DFT results

compound; symmetry; method; remark; result; experiment
PbLi10Si2O10; C2/m; r²SCAN; -; density 3.61 g/cm³; -
PbSnZn2As4; Ama2; r²SCAN; -; "density 6.048 g/cm³; mean distance to the nearest neighbour 2.513 Å; lattice constant a 8.355 Å; lattice constant b 8.370 Å; lattice constant c 11.88 Å; mean distance from the Pb site to its 4 nearest neighbours 2.716 Å"; -
HfY3La3SrO12; P1; r²SCAN; -; "density 6.36 g/cm³; energy above competing phases 22 meV/atom; cohesive energy 7.04 eV/atom"; -
Nb4Ta9O10; P4/mmm; r²SCAN; -; "density 11.92 g/cm³; energy above competing phases 48 meV/atom; cohesive energy 7.33 eV/atom; states at Fermi level 0.40 per eV per atom"; -
In2GeSe4; C2/m; r²SCAN+rVV10; -; "density 5.89 g/cm³; energy above competing phases 64 meV/atom; cohesive energy 3.38 eV/atom"; -
Lu2PSe; I4_1/amd; r²SCAN+rVV10; -; "density 8.97 g/cm³; energy above competing phases 22 meV/atom; cohesive energy 5.76 eV/atom; states at Fermi level 0.27 per eV per atom"; -
HfGe3O8; C2/m; r²SCAN; -; "density 7.188 g/cm³; mean distance to the nearest neighbour 1.906 Å; lattice constant a 8.967 Å; lattice constant b 5.972 Å; lattice constant c 4.526 Å; β of the conventional cell 91.14 °"; -
Ba3GaN3; P21/c; r²SCAN+rVV10; -; "density 6.31 g/cm³; energy above competing phases 19 meV/atom; cohesive energy 4.18 eV/atom"; -
Si0.62Al0.38OxNy glass (N/(N+O) = 0.56); -; r²SCAN+rVV10; a learned potential made the glass; "density 2.947 g/cm³; Young's modulus 185.306 GPa; mean coordination of the cations 4.100; mean bond length 1.763 Å; formation energy -1.916 eV/atom"; -
As22Ge28Se36Te14 glass; -; r²SCAN+rVV10; a learned potential made the glass; "density 4.686 g/cm³; Young's modulus 23.112 GPa; mean coordination 2.773; mean bond length 2.474 Å; formation energy -0.058 eV/atom"; -
Ge5S81Te14 glass; -; r²SCAN+rVV10; a learned potential made the glass; density 2.80 g/cm³; -
Hf0.57Al0.43OxNy glass (N/(N+O) = 0.5); -; r²SCAN+rVV10; a learned potential made the glass; density 7.48 g/cm³; -
Al5PtCu4; P4/mmm; r²SCAN; -; "density 7.314 g/cm³; mean distance to the nearest neighbour 2.573 Å; lattice constant a 3.041 Å; lattice constant c 14.35 Å; mean distance from the Cu site to its 8 nearest neighbours 2.574 Å"; -
RbCsCO3; C2/c; r²SCAN; -; density 4.05 g/cm³; -
TiSmGe; I4/mmm; r²SCAN; -; "density 6.80 g/cm³; states at Fermi level 0.41 per eV per atom"; -
Nd3AsSe2; Immm; r²SCAN+rVV10; -; "density 6.92 g/cm³; energy above competing phases -3 meV/atom; states at Fermi level 0.38 per eV per atom"; -
Ti5MoAl2; I4/mmm; r²SCAN; -; "density 4.95 g/cm³; energy above competing phases 48 meV/atom; cohesive energy 4.81 eV/atom; states at Fermi level 0.72 per eV per atom"; -
Hf20SrSe12; P2/m; r²SCAN; -; "density 10.54 g/cm³; energy above competing phases 45 meV/atom; cohesive energy 5.85 eV/atom; states at Fermi level 0.23 per eV per atom"; -
NbNi12Sb3; Pmm2; r²SCAN; -; "density 9.73 g/cm³; energy above competing phases 42 meV/atom; cohesive energy 4.49 eV/atom; states at Fermi level 0.68 per eV per atom"; -
MoWCa2O8; I-4; r²SCAN; -; "density 5.20 g/cm³; energy above competing phases 0 meV/atom; cohesive energy 6.19 eV/atom"; -
W2MoS6; Cmcm; r²SCAN+D4; -; "density 6.65 g/cm³; energy above competing phases -3 meV/atom"; -
Al2HgSe2; R-3m; r²SCAN+rVV10; -; "density 5.27 g/cm³; energy above competing phases 69 meV/atom; cohesive energy 3.32 eV/atom"; -
WNb3; P4/mmm; r²SCAN; -; "density 11.05 g/cm³; energy above competing phases 22 meV/atom; cohesive energy 6.82 eV/atom; states at Fermi level 1.03 per eV per atom"; -
Si0.73Al0.2Ta0.07O1.935 glass; -; a learned potential; -; "density 2.606 g/cm³; number density 66.289 atoms/nm³; mean coordination of the cations 4.072"; -
Cs2BaTe2; Ibam; r²SCAN+rVV10; -; "density 3.91 g/cm³; energy above competing phases 147 meV/atom; cohesive energy 3.21 eV/atom"; -
Ti2ScN3; P-3m1; r²SCAN; -; "density 5.05 g/cm³; energy above competing phases 0 meV/atom; cohesive energy 6.65 eV/atom; states at Fermi level 0.32 per eV per atom"; -
MgMoO; P4/nmm; r²SCAN; -; "density 6.47 g/cm³; energy above competing phases 88 meV/atom; cohesive energy 5.29 eV/atom; states at Fermi level 0.26 per eV per atom"; -
Be2PN3; Cmc21; r²SCAN; -; "density 3.225 g/cm³; mean distance to the nearest neighbour 1.658 Å; lattice constant a 8.432 Å; lattice constant b 4.873 Å; lattice constant c 4.561 Å; mean distance from the Be site to its 4 nearest neighbours 1.757 Å"; a = 8.461, b = 4.878, c = 4.569 Å (powder X-ray diffraction, on the paper's own axes)
Cu2HoO4; C2/c; HSE06; -; density 7.87 g/cm³; -
ZnSrLi2; R3m; rev-vdW-DF2; -; "density 2.68 g/cm³; energy above competing phases 30 meV/atom; states at Fermi level 0.71 per eV per atom"; -
GeMoAs23Te24Se23; P1; r²SCAN+rVV10; -; "density 5.38 g/cm³; energy above competing phases 78 meV/atom; cohesive energy 2.84 eV/atom; states at Fermi level 0.00 per eV per atom"; -
Lu2MoO5; C2/m; r²SCAN; -; "density 8.63 g/cm³; energy above competing phases 32 meV/atom; cohesive energy 6.76 eV/atom"; -